Computed values

We ran DFT-r2SCAN on Sr2CuZrS5 (space group Cmc21) and found that its bulk elastic modulus is 54 GPa.
We ran DFT-r2SCAN on C1 Cu1 N1 Te1 (space group R3m) (remark: doubtful: two programs disagree under PBEsol) and found that its mean linear thermal expansivity at 300 K is 10.73 ppm/°C and its c-axis coefficient of thermal expansion (CTE) at 300 K is -9.467 ppm/°C.
We ran DFT-r2SCAN on In1 Ir1 Mg1 Zr1 (space group F-43m) and found that its powder d_eff is 25.1 pm/V, its maximum second-order NLO coefficient d for co-polarized fundamental and SH waves is 34.3 pm/V, its index of refraction is 4.311 and its Miller's rule coefficient Δ is 0.005 pm/V.
When Ba3PdAg (space group Cmcm) is calculated with DFT-r2SCAN, the R at λ = 450 nm is 31 %, the R at λ = 550 nm is 47 %, the R at λ = 633 nm is 48 % and the R at λ = 650 nm is 49 %.
We ran DFT-r2SCAN on Nb1 Ni1 Os1 (space group Pnma) and found that its volume per atom is 14 A^3/atom.
We ran r²SCAN+rVV10 on Br1 Cl1 Ir2 S2 (space group Pmm2) and found that its heat of formation is -0.5 eV atom⁻¹.
We ran r²SCAN+rVV10 on molybdenite (MoS2) (space group P6_3/mmc) and found that its phonon cutoff frequency is 475 cm⁻¹, its average phonon frequency is 296 cm⁻¹, its Θ_D from the first moment of the phonon DOS is 567 K, its largest gap in the phonon spectrum is 44 cm⁻¹, its zero-point energy is 55.0 meV atom⁻¹ and its c_V(298 K) is 0.390 kJ/(kg K). Experiment gives it a Debye temperature of 290 K (calorimetric, fit at T near theta/2).
We ran r²SCAN+rVV10 on NpBr3 (space group P63/m) and found that its B/G ratio is 1.95, its longitudinal wave velocity is 3.02 km/s, its shear sound velocity is 1.67 km/s, its average elastic wave velocity v_m is 1.86 km/s, its Debye temperature θ_D is 178 K and its minimum lattice thermal conductivity κ_min is 0.37 W m⁻¹ K⁻¹.
We ran WC on Pb1 Pd2 (space group P6_3/mmc) (remark: doubtful: the average over energy may be far from the value at the Fermi level itself, and can even change the other way) and found that its average DOS within approximately ±0.2 eV of the Fermi level is 0.520 states/eV per atom.
When BaSrY2O5 (space group P-1) (P-1 order with 100% unlike pairs) is calculated with DFT-PBEsol, the average electron effective mass is 0.72 m_0.
When the (001) surface of VOF (space group P41212) (4.6 Å film) is calculated with DFT-HSE06, the maximum atom-resolved spin moment is 1.649 μB.
We ran r²SCAN+rVV10 on KNaGa2I4 (space group P2/m) and found that its occupied I 5p band center relative to the valence band maximum is -1.88 eV.
We ran PET-OMat-S (machine-learned potential) on Ga1 Na1 S2 (space group P-3m1) and found that its shear modulus (VRH average) is 25.53 GPa, its isotropic Young's modulus in the Voigt–Reuss–Hill (VRH) scheme is 66.03 GPa, its stiffness matrix element C11 is 108.0 GPa, its stiffness matrix element C12 is 46.17 GPa, its stiffness matrix element C13 is 19.43 GPa and its stiffness matrix element C33 is 97.91 GPa.
We ran DFT-r2SCAN on Ag1 F5 Ti1 (space group Immm) (remark: has imaginary modes) and found that its highest longitudinal-optic (LO) polar mode frequency is 748 cm⁻¹.
We ran DFT-r2SCAN on Mn6 Nb1 W1 (space group Cm) and found that its crystallographic density D_x is 9.33 g/cm^3, its formation energy with respect to competing phases is 111 meV atom⁻¹, its cohesive energy per atom is 4.13 eV atom⁻¹ and its N(E_F) is 0.81 per eV per atom.
When Au1 Ca1 Co1 P1 (space group P4/nmm) is calculated with DFT-r2SCAN, the avg. Bader vol. (Ca) is 13.4 Å^3, the avg. Bader vol. (Co) is 11.8 Å^3, the avg. Bader vol. (Au) is 25.2 Å^3 and the avg. Bader vol. (P) is 21.9 Å^3.
When Ag5 La4 Sb7 (space group I-42m) is calculated with r²SCAN+rVV10, the average Bader charge of La is 1.51 e, the average Bader charge of Ag is -0.17 e and the average Bader charge of Sb is -0.74 e.
We ran r²SCAN+rVV10 on the (01-12) face of Sb2 Se3 (space group R-3c) (outermost layer Se, subsurface Sb) and found that its E_surf is 0.2 J/m^2.
We ran DFT-r2SCAN on Bi2 Ga2 Zr5 (space group Cmce) and found that its abs(C_Q) for Bi is 174 MHz and its frequency of the uppermost Bi NQR line is 28.4 MHz.
When Ca4 O19 Ru6 (space group I23) (treated as non-magnetic) is calculated with DFT-r2SCAN, the heat of formation is -1.7 eV atom⁻¹.
We ran r²SCAN+rVV10 on Ac1 Ga1 S3 (space group C2/m) and found that its calculated E_g (direct) is 2.30 eV and its calculated band gap with SOC is 2.21 eV.
We ran DFT-HSE06 on Mg on Cu's site in CuAl3As2Se2 (space group P-4m2) and found that its (+/0) donor level above the valence band is 1.98 eV and its (+/0) donor level below the conduction band is 0.05 eV.
We ran DFT-HSE06 on WTi2C3 (space group Cm) and found that its volume per atom is 11 A^3/atom.
We ran r²SCAN with HSE06 band edges on C_O in Ca3 O6 W1 (space group R-3) (Wyckoff site 18f, x = 0.03, y = 0.19, z = 0.4, optimal growth conditions for forming this defect) (remark: further charges may be stable) and found that its formation energy at the VBM for charge state +4 is -6.00 eV, its formation energy at the VBM for charge state +3 is -3.06 eV, its formation energy at the VBM for charge state +2 is -1.46 eV, its formation energy at the VBM for charge state +1 is 1.32 eV, its formation energy at the VBM for charge state 0 is 4.74 eV and its formation energy at the VBM for charge state -1 is 8.13 eV.
We ran DFT-PBEsol on Cu3 Ti5 (space group P4/mmm) and found that its heat of formation is -0.1 eV atom⁻¹.
We ran DFT-r2SCAN on B3 H4 Na3 O8 (space group Cc) and found that its energy above the hull (EAH) is 1 meV atom⁻¹, its cohesive energy per atom is 4.99 eV atom⁻¹ and its crystallographic density D_x is 2.29 g/cm^3.
We ran r²SCAN+U on F5 Mo1 Zn1 (space group C2/c) (remark: elastically unstable) and found that its C46 is 25.6 GPa.
When holes in Ge1 O6 Ti2 (space group Ibam) is calculated with HSE06+SOC (remark: The holes are so heavy that they may hop rather than move in bands, which the calculation assumes), the S (600 K, doping 1e+18 cm⁻³) is 809 μV/K, the S (600 K, doping 1e+19 cm⁻³) is 610 μV/K, the S (600 K, doping 1e+20 cm⁻³) is 412 μV/K and the S (600 K, doping 1e+21 cm⁻³) is 217 μV/K.
We ran DFT-r2SCAN on AcAsO (space group Cmcm) and found that its heat of formation is -2.5 eV atom⁻¹.
We ran r²SCAN+SOC on quaternary Heusler CrFeCoGa (space group F-43m) and found that its spin part of the magnetisation is 0.48 T. When it is measured, the saturation moment per atom is 0.5175 μB (cubic quaternary Heusler, LiMgPdSn type, 8 K, magnetisation isotherm).
We ran DFT-r2SCAN on GdCuO2 (space group P63/mmc) (at 300 K) and found that its median mean free path of heat-carrying phonons is 140 nm, its median group speed of heat-conducting phonon modes is 2.8 km/s and its τ_median of heat-conducting phonons is 44 ps.
When Hf1 Nb5 Ta2 (space group P4/mmm) is calculated with linear response in r²SCAN, the electron-phonon coupling strength is 1.88.